DFT results

formula  space group  case  theory  result  measured
ScZr₈Co₉Ni₃Sn₉  P31m  double counting: fixed, bands: r2scan, kelvin: 600  r2SCAN+DMFT at 600 K with a fixed double counting, paramagnetic  calculated paramagnetic-phase band gap from dynamical mean-field theory 0.0 eV; DMFT long-time local moment along one axis in the paramagnetic state, maximum over sites 0.57 μB; largest DMFT instantaneous local moment m_inst along the spin quantisation axis 1.45 μB  -
K₃Ca₂Ni₄Fe₂O₁₆  P3̄m1  double counting: following, bands: r2scan, kelvin: 600  r2SCAN+DMFT at 600 K, paramagnetic  calculated paramagnetic-phase band gap from dynamical mean-field theory 0.0 eV; long-time local moment from DMFT 1.58 μB; DMFT local moment μ_loc (instantaneous) 2.2 μB  -
CrV₂O₇  I4̄m2  double counting: following, bands: pbesol, kelvin: 600  PBEsol+DMFT at 600 K, paramagnetic  calculated paramagnetic-phase band gap from dynamical mean-field theory 0.0 eV; effective mass enhancement from dynamical mean-field theory 3.51; Sommerfeld coefficient γ per formula unit from DMFT 126.7 mJ/(mol K²); DMFT long-time local moment along one axis in the paramagnetic state, maximum over sites 1.88 μB; largest DMFT instantaneous local moment m_inst along the spin quantisation axis 2.36 μB  -
V₈MoTc₂  C2/m  -  r2SCAN+DMFT at 600 K with a fixed double counting, paramagnetic  calculated paramagnetic-phase band gap from dynamical mean-field theory 0.0 eV; effective mass enhancement from dynamical mean-field theory 1.20; Sommerfeld coefficient γ per formula unit from DMFT 27.7 mJ/(mol K²); largest DMFT instantaneous local moment m_inst along the spin quantisation axis 1.84 μB; DMFT long-time local moment along one axis in the paramagnetic state, maximum over sites 0.20 μB  -
K₃Ba₃Fe₈Co₄As₁₂  Cmmm  double counting: fixed, bands: r2scan, kelvin: 600  r2SCAN+DMFT at 600 K with a fixed double counting, paramagnetic  calculated paramagnetic-phase band gap from dynamical mean-field theory 0.0 eV; DMFT long-time local moment along one axis in the paramagnetic state, maximum over sites 0.91 μB; largest DMFT instantaneous local moment m_inst along the spin quantisation axis 2.07 μB  -
NiCu₃  Cmmm  -  r2SCAN+DMFT at 600 K with a fixed double counting, paramagnetic  calculated paramagnetic-phase band gap from dynamical mean-field theory 0.0 eV; effective mass enhancement from dynamical mean-field theory 1.44  Cu0.75Ni0.25 (alloy, Fm-3m): band gap 0 eV (metallic, no gap)
Sr₂Ru₃O₉  I23  double counting: following, bands: pbesol, kelvin: 600  PBEsol+DMFT at 600 K, paramagnetic  calculated paramagnetic-phase band gap from dynamical mean-field theory 0.0 eV; effective mass enhancement from dynamical mean-field theory 1.88; Sommerfeld coefficient γ per formula unit from DMFT 34.7 mJ/(mol K²); DMFT long-time local moment along one axis in the paramagnetic state, maximum over sites 0.67 μB; largest DMFT instantaneous local moment m_inst along the spin quantisation axis 1.76 μB  -
NiPd₆In  Fm3̄m  double counting: fixed, bands: r2scan, kelvin: 600  r2SCAN+DMFT at 600 K with a fixed double counting, paramagnetic  calculated paramagnetic-phase band gap from dynamical mean-field theory 0.0 eV; DMFT long-time local moment along one axis in the paramagnetic state, maximum over sites 0.72 μB; largest DMFT instantaneous local moment m_inst along the spin quantisation axis 1.04 μB  -
VNi  P4/mmm  u: 7.8, double counting: fixed, bands: pbesol, kelvin: 600  PBEsol+DMFT at 600 K with U = 7.8 eV and a fixed double counting, paramagnetic  calculated paramagnetic-phase band gap from dynamical mean-field theory 0.0 eV; effective mass enhancement from dynamical mean-field theory 1.49; Sommerfeld coefficient γ per formula unit from DMFT 6.5 mJ/(mol K²); DMFT long-time local moment along one axis in the paramagnetic state, maximum over sites 0.32 μB; largest DMFT instantaneous local moment m_inst along the spin quantisation axis 1.97 μB  -
VFe  I4/mcm  double counting: fixed, bands: pbesol, kelvin: 600  PBEsol+DMFT at 600 K with a fixed double counting, paramagnetic  calculated paramagnetic-phase band gap from dynamical mean-field theory 0.0 eV; effective mass enhancement from dynamical mean-field theory 1.46; Sommerfeld coefficient γ per formula unit from DMFT 10.6 mJ/(mol K²); DMFT long-time local moment along one axis in the paramagnetic state, maximum over sites 0.73 μB; largest DMFT instantaneous local moment m_inst along the spin quantisation axis 1.91 μB  -
LiFe₃Ni₃P₄  P6̄m2  double counting: fixed, kelvin: 600  PBEsol+DMFT at 600 K with a fixed double counting, paramagnetic  calculated paramagnetic-phase band gap from dynamical mean-field theory 0.0 eV; effective mass enhancement from dynamical mean-field theory 1.90; Sommerfeld coefficient γ per formula unit from DMFT 44.5 mJ/(mol K²); DMFT long-time local moment along one axis in the paramagnetic state, maximum over sites 0.80 μB; largest DMFT instantaneous local moment m_inst along the spin quantisation axis 1.88 μB  -
FeRuSi  Pnma  double counting: fixed, bands: pbesol, kelvin: 600  PBEsol+DMFT at 600 K with a fixed double counting, paramagnetic  calculated paramagnetic-phase band gap from dynamical mean-field theory 0.0 eV; effective mass enhancement from dynamical mean-field theory 1.43; Sommerfeld coefficient γ per formula unit from DMFT 9.0 mJ/(mol K²); DMFT long-time local moment along one axis in the paramagnetic state, maximum over sites 0.42 μB; largest DMFT instantaneous local moment m_inst along the spin quantisation axis 1.75 μB  -
FePd₂Se₂  Ibam  double counting: fixed, bands: pbesol, kelvin: 600  PBEsol+DMFT at 600 K with a fixed double counting, paramagnetic  calculated paramagnetic-phase band gap from dynamical mean-field theory 0.0 eV; effective mass enhancement from dynamical mean-field theory 2.69; Sommerfeld coefficient γ per formula unit from DMFT 20.8 mJ/(mol K²); DMFT long-time local moment along one axis in the paramagnetic state, maximum over sites 1.37 μB; largest DMFT instantaneous local moment m_inst along the spin quantisation axis 2.23 μB  -
cubic perovskite strontium ferrate(IV)  Pm3̄m  u: 7.5, double counting: following, bands: pbesol, kelvin: 600  PBEsol+DMFT at 600 K with U = 7.5 eV and no U on the anions, paramagnetic  calculated paramagnetic-phase band gap from dynamical mean-field theory 0.0 eV; DMFT long-time local moment along one axis in the paramagnetic state, maximum over sites 3.43 μB; largest DMFT instantaneous local moment m_inst along the spin quantisation axis 3.635 μB  SrFeO3 (Pm-3m): band gap 0.0 eV (film, ellipsometry)
Nb3Ir  Pm-3n  -  PBEsol+DMFT at 600 K with a fixed double counting, paramagnetic  calculated paramagnetic-phase band gap from dynamical mean-field theory 0.0 eV; effective mass enhancement from dynamical mean-field theory 1.08; Sommerfeld coefficient γ per formula unit from DMFT 8.1 mJ/(mol K²); DMFT local moment μ_loc (instantaneous) 1.715 μB; long-time local moment from DMFT 0.06 μB  band gap 0 eV (a metal, no gap)
NiPd₂Ag  P4/mmm  double counting: fixed, bands: pbesol, kelvin: 600  PBEsol+DMFT at 600 K with a fixed double counting, paramagnetic  calculated paramagnetic-phase band gap from dynamical mean-field theory 0.0 eV; DMFT long-time local moment along one axis in the paramagnetic state, maximum over sites 0.70 μB; largest DMFT instantaneous local moment m_inst along the spin quantisation axis 1.07 μB  -
ReMnIr₆  P4/mmm  double counting: fixed, bands: pbesol, kelvin: 600  PBEsol+DMFT at 600 K with a fixed double counting, paramagnetic  calculated paramagnetic-phase band gap from dynamical mean-field theory 0.0 eV; DMFT long-time local moment along one axis in the paramagnetic state, maximum over sites 3.26 μB; largest DMFT instantaneous local moment m_inst along the spin quantisation axis 3.51 μB  -
Fe₃AlC  R3̄m  double counting: fixed, bands: r2scan, kelvin: 600  r2SCAN+DMFT at 600 K with a fixed double counting, paramagnetic  calculated paramagnetic-phase band gap from dynamical mean-field theory 0.0 eV; DMFT long-time local moment along one axis in the paramagnetic state, maximum over sites 0.60 μB; largest DMFT instantaneous local moment m_inst along the spin quantisation axis 1.83 μB  -
Ti₃V₂Ge₃  P6₃/mcm  -  r2SCAN+DMFT at 600 K with a fixed double counting, paramagnetic  calculated paramagnetic-phase band gap from dynamical mean-field theory 0.0 eV; effective mass enhancement from dynamical mean-field theory 1.25; Sommerfeld coefficient γ per formula unit from DMFT 18.6 mJ/(mol K²); largest DMFT instantaneous local moment m_inst along the spin quantisation axis 1.82 μB; DMFT long-time local moment along one axis in the paramagnetic state, maximum over sites 0.21 μB  -
C14 TiMn₂  -  u: 6.6, j: 0.9, double counting: fixed, bands: r2scan, kelvin: 600  r2SCAN+DMFT at 600 K with U = 6.6 eV, J = 0.9 eV and a fixed double counting, paramagnetic  calculated paramagnetic-phase band gap from dynamical mean-field theory 0.0 eV; DMFT long-time local moment along one axis in the paramagnetic state, maximum over sites 1.28 μB; largest DMFT instantaneous local moment m_inst along the spin quantisation axis 2.52 μB  -